Au2CdSiSe3Te [Cm] by PBEsol+U => V/N 25.6 Å³/atom
ZrTi2AuO [P4/mmm] by r²SCAN => V/N 15.3 Å³/atom
tetragonal UCoGa5 [P4/mmm], biaxially strained by +1% in the (001) plane by r²SCAN => V/N 16.9 Å³/atom; vs observed: unstrained UCoGa5 (P4/mmm): volume 17.24 Å³/atom (diffraction)
tetragonal Zn2CdAl2 [I4/mmm] by vdW-DF-cx => V/N 18.0 Å³/atom